chalcopyrite copper indium telluride by HSE → Debye temperature 203 K; vs observed: Debye temperature 195 K (calorimetric, specific heat)
trigonal U2N2Se in P-3m1, no. 164 by r²SCAN → mean Bader charge (U) 2.16 e, mean Bader charge (N) -1.58 e, mean Bader charge (Se) -1.16 e
melilite-type Ba2ZnGe2O7, conduction electrons by r2SCAN + spin-orbit coupling → Seebeck coefficient at 900 K (doping 1e+18 per cm³) -518 μV/K, Seebeck coefficient at 900 K (doping 1e+19 per cm³) -322 μV/K, Seebeck coefficient at 900 K (doping 1e+20 per cm³) -144 μV/K
monoclinic Pb2US4I in C2/m, no. 12 by r2SCAN+rVV10 shifted to the HSE06 gap → calculated onset above band gap 0.38 eV, onset of direct absorption at 10 per μm 2.70 eV, direct absorption at 589 nm 1.9 per μm, efficiency of an ideal solar cell 0.5 μm thick by direct absorption 20.3 %
SrCaAg2F6 in P21/c by r²SCAN → hole mass (along b) 3.6 m_e, hole mass (along a) 8.9 m_e
low-temperature trivanadium pentoxide by r2SCAN+U shifted to the HSE06 gap → refractive index at 589 nm (at 7° from c) 3.18, refractive index at 589 nm (along b) 3.46, refractive index at 589 nm (nearly perpendicular to the bc plane) 3.81
amorphous Al0.6Ge0.4O1.7 on 4H-SiC by r2SCAN with hybrid band edges (remark: a learned potential made the glass) → hole barrier 3.064 eV
AgZn2AlTe4 in I-42m by MACE-MPA-0 (machine-learned potential) (remark: without LO-TO splitting) → highest zone-center phonon 286 cm⁻¹
monoclinic Ag2In2SiS6 in Cc, no. 9, at 300 K by r²SCAN → frequency below which heat is carried in 100 nm grains (50%) 22 cm-1, frequency below which heat is carried in 100 nm grains (90%) 135 cm-1
orthorhombic VCr2C in Cmcm, no. 63 by r²SCAN → reflectance (450 nm) 57 %, reflectance (550 nm) 57 %, reflectance (633 nm) 59 %, reflectance (650 nm) 59 %
triclinic Sc(OH)I2·5H2O in P-1, no. 2 by HSE → calculated band gap 4.8 eV
film of LuVO4(100) on GaS(0001) by r2SCAN+rVV10 with HSE06 band edges → valence offset (film less substrate) -2.47 eV, conduction offset (film less substrate) -0.32 eV
monoclinic CaGeVO5 in C2/c, no. 15 by r2SCAN+U shifted to the HSE06 gap → calculated onset above band gap 0.31 eV, onset of direct absorption at 10 per μm 4.15 eV, direct absorption at 589 nm 0.00 per μm, efficiency of an ideal solar cell 0.5 μm thick by direct absorption 8.0 %
tetragonal barium yttrium tantalate, V(Y) by r2SCAN with HSE06 band edges (remark: further charges may be stable) → unpaired electrons (charge +3) 0.00, unpaired electrons (charge +2) 1, unpaired electrons (charge -3) 0.00
monoclinic V2O5 (vanadium pentoxide) in C2/m, no. 12 by r2SCAN+rVV10 → electron self-trapping energy 0.14 eV, depth of the self-trapped electron's level 0.44 eV
TiTaNb2 in Pmmm by HSE → bulk modulus 170 GPa
LaRhPtAs2 in P4/nmm by r²SCAN → bulk modulus 138 GPa
trigonal LiZnBiF6 in P3, no. 143 by HSE → calculated band gap 6.4 eV
rhombohedral ScZr4Se8 in R-3m, no. 166 by GFN1-xTB (tight binding) (remark: doubtful: it relaxed to a cell whose proportions differ from the given one's by over 8%) → density of states within about 0.4 eV of the Fermi level 2.991 states/eV per atom
trigonal SiGe in P-3m1, no. 164, -1.5% biaxial strain in the (0001) plane by TPSS → volume 21 Å³ per atom
monoclinic Sr2VN3 in C2/c, no. 15, W(V) by r2SCAN with HSE06 band edges (remark: further charges may be stable) → transition level above valence band (+1/0) 2.50 eV, transition level below conduction band (+1/0) 0.03 eV
trigonal SrLaPt2As2 in P-3m1, no. 164 by r²SCAN → electrons per atom (filled shells, La 5d) 1.9, band centre from the Fermi level (filled shells, La 5d) -2.91 eV, electrons per atom (filled shells, La 4f) 0.2, band centre from the Fermi level (filled shells, La 4f) -1.85 eV, electrons per atom (filled shells, Pt 5d) 9.1, band centre from the Fermi level (filled shells, Pt 5d) -3.13 eV
Ba2CoO4 in Pnma, (001) surface, ending in Ba over 2 O by r2SCAN+U → calculated gap at face 1.59 eV
trigonal K6HgO2 in P-31m, no. 162 by r2SCAN+rVV10 → resistivity times mean free path along worst axis 100 ×10⁻¹⁶ Ω m²